Simulation summary

Task: estimate the r2SCAN meta-GGA result for the (010) surface of K2SrIn7 (Cmcm) (ending in K2Sr over 2 In).
Answer: outer atoms move out from slab middle (Sr) -0.17 Å and outer atoms move out from slab middle (K) 0.29 Å

Task: estimate the r2SCAN meta-GGA result for CuIrPt6 (I4/mmm, tetragonal).
Answer: elastic constant (C11) 356 GPa, elastic constant (C12) 240 GPa, elastic constant (C13) 219 GPa, elastic constant (C33) 350 GPa, elastic constant (C44) 90.6 GPa and elastic constant (C66) 141 GPa

Task: estimate the r2SCAN+rVV10 shifted to the HSE06 gap result for C8H7NO3 (Pc, monoclinic).
Answer: refractive index at long wavelengths 1.83, electronic permittivity 3.35, refractive index at 589 nm 1.90, birefringence at long wavelengths 0.442, birefringence at 589 nm 0.536 and Abbe number 15

Q: What does r2SCAN+rVV10 give for IrRu5 (P-62m, hexagonal)?
A: The lowest plasma frequency of any direction is 7.22 eV, the highest plasma frequency of any direction is 8.37 eV, the plasma frequency along a is 7.22 eV, the plasma frequency along b is 7.22 eV, the plasma frequency along c is 8.37 eV and the root-mean-square Fermi velocity is 6.27 10⁵ m/s.

Q: What does r2SCAN+D3 give for gamma'-Bi2MoO6 (remark: D3 may have made this false)?
A: The theoretical least direct gap is 2.73 eV.

Q: What does r2SCAN meta-GGA give for MnRuTa2 (Fm-3m, cubic)?
A: The plasma frequency is 4.34 eV, the rms Fermi velocity is 3.86 ×10⁵ m/s and the resistivity times mean free path is 11.7 ×10⁻¹⁶ Ω m².

Q: What does r2SCAN meta-GGA give for caesium zinc phosphate (Pnma, orthorhombic)?
A: The field gradient Vzz (Cs) is 3.63 ×10²¹ V/m², the field gradient's asymmetry (Cs) is 0.21, the quadrupole coupling size (Cs) is 0.301 MHz, the highest NQR line (Cs) is 0.064 MHz, the field gradient Vzz (Zn) is 1.99 ×10²¹ V/m² and the field gradient's asymmetry (Zn) is 0.23.

Q: What does r2SCAN meta-GGA give for Mg2Pt2In (C2/c)?
A: The electrons per atom (filled shells, Pt 5d) is 9.3, the band centre from the Fermi level (filled shells, Pt 5d) is -3.39 eV, the electrons per atom (filled shells, In 5s) is 1.4, the band centre from the Fermi level (filled shells, In 5s) is -6.12 eV, the electrons per atom (filled shells, In 5p) is 2.7 and the band centre from the Fermi level (filled shells, In 5p) is -3.51 eV.

Task: estimate the r2SCAN meta-GGA result for CrMoNb6 (I4/mmm, tetragonal).
Answer: energy of formation 0.03 eV per atom

Q: What does r2SCAN meta-GGA give for CuLaO8W2 (P-1, triclinic) (absolute temperature 300 K)?
A: The frequency below which heat is carried (50%) is 38 cm-1 and the frequency below which heat is carried (90%) is 130 cm-1.

Q: What does r2SCAN with HSE06 band edges give for a substitutional F atom (FSi) in silicon (under the most favorable growth conditions for the defect)?
A: The formation energy with Fermi level at valence band top (charge +1) is 3.40 eV, the formation energy with Fermi level at valence band top (charge 0) is 3.98 eV, the formation energy with Fermi level at valence band top (charge -1) is 5.05 eV, the formation energy with Fermi level at valence band top (charge -2) is 6.34 eV and the formation energy with Fermi level at valence band top (charge -3) is 7.91 eV.

Q: What does r2SCAN+rVV10 shifted to the HSE06 gap give for Cs3LiCe2Se6 (C2/m)?
A: The refractive index at 589 nm (perpendicular to the ab plane) is 2.60, the refractive index at 589 nm (along a) is 3.15 and the refractive index at 589 nm (along b) is 3.18.

Q: What does HSE06+D3(BJ) give for C34H30N4S2 (P-1, triclinic)?
A: The theoretical smallest direct gap is 1.295 eV.

Task: estimate the r2SCAN+rVV10 result for As2AuBa2Ni (P-6m2, hexagonal).
Answer: plasma frequency 3.04 eV, rms Fermi velocity 5.12 ×10⁵ m/s, resistivity times mean free path 31.3 ×10⁻¹⁶ Ω m², lowest plasma frequency 0.21 eV, highest plasma frequency 3.72 eV and resistivity times mean free path along best axis 21.0 ×10⁻¹⁶ Ω m²

Task: estimate the r2SCAN+U result for ClCsFe3K2O14P4 (P-1, triclinic).
Answer: gap slope with pressure -42.7 meV/GPa, theoretical gap slope with log volume 1.93 eV, theoretical least direct gap slope with log volume 1.94 eV, log moment slope with log volume 0.01 and hydrostatic bulk modulus 45.1 GPa

Q: What does r2SCAN meta-GGA give for BCu2S3 (Cmc2_1, orthorhombic)?
A: The energy of formation is -0.40 eV per atom.

Q: What does r2SCAN meta-GGA give for La4N5Nb (I4, tetragonal)?
A: The nearest neighbours (Nb–N) is 1.89 Å and the nearest neighbours (La–N) is 2.47 Å.

Q: What does r2SCAN meta-GGA give for Rh3SnTe5 (P2/m, monoclinic)?
A: The states at the Fermi level is 0.37 per eV per atom.

Q: What does HSE06 hybrid DFT give for CaFeSi2O6 (C2/c)?
A: The largest atomic moment is 3.49 μB, the magnetisation is 0.00 T and the lead of parallel spins over the best other order is -2 meV per magnetic atom.

Task: estimate the r2SCAN with HSE06 band edges result for Sb substituting for Ge (SbGe) in Ca2Ge3O8 (C2/m, monoclinic) (lattice site 4h, frac. coords 0 0.26 0.5, in the growth limit where the defect forms most readily).
Answer: formation energy with Fermi level at valence band top (charge +1) -2.61 eV and formation energy with Fermi level at valence band top (charge -1) 5.59 eV

Q: What does HSE06+SOC give for electrons in Ca4SrTe5 (I4/mmm, tetragonal)?
A: The Seebeck coefficient at 900 K (doping 1e+18 per cm³) is -616 μV/K, the Seebeck coefficient at 900 K (doping 1e+19 per cm³) is -418 μV/K, the Seebeck coefficient at 900 K (doping 1e+20 per cm³) is -226 μV/K and the Seebeck coefficient at 900 K (doping 1e+21 per cm³) is -76 μV/K.

Q: What does r2SCAN with HSE06 band edges give for a missing F atom (VF) in barium hexafluorohafnate (Cmme, orthorhombic) (Wyck. 16o, x/a = 0.19, y/b = 0.13, z/c = 0.75) (remark: further charges may be stable)?
A: The zero phonon line (hole capture at charge 0) is 8.13 eV, the relaxation energy (hole capture at charge 0) is 2.72 eV, the emission peak if radiative (hole capture at charge 0) is 5.41 eV and the emission width at 300 K (hole capture at charge 0) is 0.93 eV.

Q: What does r2SCAN+rVV10 give for Ba2CeO6Pb (P2_1/c, monoclinic)?
A: The energy of formation is -2.76 eV per atom.

Q: What does r2SCAN meta-GGA give for CaRuO4 (P-1)?
A: The shear modulus is 34 GPa and the Young's modulus is 90 GPa.

When Pd3V (I4/mmm) is measured, the longitudinal speed of sound is 5.14 km/s (by ultrasonic measurement, on a polycrystal) and the transverse speed of sound is 2.66 km/s (by ultrasonic measurement, on a polycrystal).
Task: estimate the r2SCAN meta-GGA result for L12 Pd3V (remark: metallic, and in good metals electrons carry most of the heat).
Answer: electronic thermal conductivity by Wiedemann Franz at 300 K (PBEsol) 22 W/(m K), bulk over shear modulus 2.29, longitudinal sound speed 5.18 km/s, transverse sound speed 2.72 km/s, mean sound speed 3.04 km/s, Debye temperature 371 K and minimum lattice thermal conductivity 0.99 W/(m K)

Task: estimate the r2SCAN meta-GGA result for LiMo4Nd2O16Tl (C2/c, monoclinic).
Answer: electrons per atom (filled shells, Mo 4d) 3.4, band centre from the valence band top (filled shells, Mo 4d) -4.46 eV, electrons per atom (filled shells, O 2p) 4.8 and band centre from the valence band top (filled shells, O 2p) -2.75 eV

Q: What does r2SCAN+rVV10 give for Bi2OSe2 (P4/nmm, tetragonal) (remark: without LO-TO splitting)?
A: The top optical phonon is 439 cm⁻¹.

Q: What does r2SCAN with HSE06 band edges give for H in an interstitial position (H_i) in BaN2Si (Cmce, orthorhombic) (under the most favorable growth conditions for the defect)?
A: The formation energy with Fermi level at valence band top (charge +1) is -0.49 eV, the formation energy with Fermi level at valence band top (charge 0) is 2.79 eV and the formation energy with Fermi level at valence band top (charge -1) is 4.55 eV.

Q: What does sX-LDA give for a sheet of Sn3Ge2S2Se8 (Cm) (2 layers) (remark: doubtful)?
A: The surface ionization energy is 6.49 eV.

Task: estimate the r2SCAN meta-GGA result for As4Rh4Y3 (Immm, orthorhombic).
Answer: mean Bader charge (Y) 1.72 e, mean Bader charge (Rh) -0.52 e and mean Bader charge (As) -0.77 e

Task: estimate the sX-LDA result for As6Mg4NbSb (Cm, monoclinic).
Answer: onset of strong absorption (10 per μm) 1.660 eV, reflectance at 589 nm 37.10 %, refractive index at 589 nm 3.580, extinction coefficient at 589 nm 1.338, refractive index at 193 nm 1.623 and extinction coefficient at 193 nm 2.014

Task: estimate the HSE12s result for C2SiTi3 MAX phase.
Answer: density of states within about 0.4 eV of the Fermi level 0.251 states/eV per atom